Calculated properties

[r2SCAN shifted to the HSE06 gap] Bi16O25 [I-42m]: computed blueshift of the absorption onset from the bandgap = 0.00 eV, direct absorption onset at α = 10 μm⁻¹ = 0.66 eV, 589 nm absorption coefficient due to k-conserving transitions = 3.6 per μm, theoretical maximum power conversion efficiency of a 0.5 μm thick solar cell from direct absorption = 16.0 %
[r2SCAN] Zr3AuZn2 [P4/mmm]: avg. Bader charge (Zr) = 1.23 e, avg. Bader charge (Au) = -1.52 e, avg. Bader charge (Zn) = -1.08 e
[r2SCAN with HSE06 band edges] Al3Ta in contact with Al2O3 (remark: a learned potential made the glass; doubtful): p-type Schottky barrier = 4.687 eV
[r2SCAN+rVV10 with HSE06 band edges] S2Sn [R-3m], H in an interstitial position (H(i)) (remark: further charges may be stable): number of unpaired spins in charge state +1 = 0.00, number of unpaired spins in charge state 0 = 1
[PET-MAD-S 1.6 (machine-learned potential)] Cd5HgSSe5 [P3m1] (remark: without LO-TO splitting): top zone-centre optical mode = 266 cm^-1
[r2SCAN] Cs3IrLiO4 [C2/c]: distance to the convex hull = 0.0 meV/atom, cohesive energy (E_coh) = 3.93 eV/atom, crystal density = 5.94 g/cm^3, formation energy per atom including spin-orbit coupling = -1.479 eV/atom
[rVV10] PdSTaTe3 [Cm], using the PtPdTe3S cell parameters: lowest Γ-point phonon frequency excluding acoustic modes (imaginary reported as negative) = 44.74 cm^-1
[r2SCAN] AsAu5 [Amm2]: plasma frequency ωp = 5.65 eV, Fermi velocity vF (rms) = 9.39 ×10⁵ m/s, figure of merit ρ0λ = 15.1 ×10⁻¹⁶ Ω m², minimum plasma energy ħω_p = 5.31 eV, max. plasma freq. = 6.13 eV, electrical resistivity times electron mean free path (ρ·λ) for transport along the best axis = 12.2 ×10⁻¹⁶ Ω m²
[r2SCAN] La3Co4 [Immm]: volume per atom = 21.9 Å^3/atom
[HSE06+D3] NaC6O3N3H15Br [P31c]: formation enthalpy = -0.50 eV/atom
[r2SCAN] LiAcIr2Ga2 [P-3m1]: Ga NQR frequency ν_NQR (highest line) = 12.3 MHz
[r2SCAN] luzonite-type Ga0.75Al0.25As: bandgap temperature coefficient dE_g/dT at room temperature = -0.41 meV/K, zero-point motion correction to the bandgap = -74 meV, band gap renormalization at room temperature = -153 meV, ΔEg (0 K → 300 K) = -79 meV, average electronic dielectric constant = 10.60
[WC] Ag3La2SrZn3 [P-62m] (remark: doubtful: it includes the strain energy of another functional's geometry): formation enthalpy = -0.25 eV/atom
[HISS] AlN3Sc2 [Pmmn]: computed largest eigenvalue gap in the neighborhood of the Fermi level = 2.031 eV, computed occupied-unoccupied gap = 2.031 eV
[SOGGA] Ag2GeS3 [Cmc2_1], uniaxially strained by -3.6% along [010]: computed band gap = 0.45 eV; vs measured: unstrained Ag2GeS3 (Cmc21): band gap 1.98 eV (optical absorption edge)
[r2SCAN+rVV10] a-Ta0.5Ba0.3Al0.2O1.85 (remark: a learned potential made the glass; this method failed its lab check; its conductivities tend to be low): kAF (T = 100 K) = 0.301 W/(m·K), kAF (T = 150 K) = 0.389 W/(m·K), kAF (T = 200 K) = 0.453 W/(m·K), kAF (T = 250 K) = 0.501 W/(m·K), kAF (T = 400 K) = 0.583 W/(m·K), kAF (T = 500 K) = 0.611 W/(m·K)
[G0W0+BSE] NaO8P3 [C2/m], uniaxial [001] strain of -3%, laterally clamped: ground-state direct-exciton binding energy = 1.441 eV, n at 589 nm including e–h interaction = 1.605
[r2SCAN] CrO6PdTe [P4_2nm]: μ0M = 0.090 T, spin polarization of the density of states at the Fermi level = 30 %
[PET-MAD-S 1.6 (machine-learned potential)] BPd2 [Pnnm], biaxially strained by -2.4% in the (100) plane (remark: without LO-TO splitting): top zone-centre optical mode = 596 cm^-1
[GW (G₀W₀@r2SCAN)] Al2SnO4 [Ama2]: computed direct gap Eg^dir = 5.92 eV, quasiparticle renormalization factor Z at the VBM = 0.80, QP renormalization factor Z_CBM = 0.83, computed band gap with SOC = 5.88 eV, computed lowest direct energy gap with spin–orbit effects = 5.91 eV
[r2SCAN+rVV10 shifted to the HSE06 gap] BrCl2Cs2IYb [I4mm]: index of refraction at 589 nm for light polarized perpendicular to the c-axis = 1.73, nc(589 nm) = 1.74
[r2SCAN] B2BaGeS6 [P1] (remark: signs depend on the cell's orientation): second-order non-linear optical coefficient d22 = 25.0 pm/V, second-order non-linear optical coefficient d13 = -16.2 pm/V, second-order non-linear optical coefficient d11 = 13.8 pm/V, second-order non-linear optical coefficient d16 = -10.4 pm/V, second-order non-linear optical coefficient d23 = -7.19 pm/V, second-order non-linear optical coefficient d31 = 5.06 pm/V
[r2SCAN+rVV10] hexagonal La(0001) on a Ge2Sb2Te5(0001) substrate (remark: this method failed a lab check: work of separation): W_sep = 2.02 J m-2
[r2SCAN] AlCu9Ga2 [P4/mmm]: plasma frequency ωp = 8.31 eV, Fermi velocity vF (rms) = 10.7 ×10⁵ m/s, figure of merit ρ0λ = 7.84 ×10⁻¹⁶ Ω m², minimum plasma energy ħω_p = 8.21 eV, max. plasma freq. = 8.37 eV, electrical resistivity times electron mean free path (ρ·λ) for transport along the best axis = 7.77 ×10⁻¹⁶ Ω m²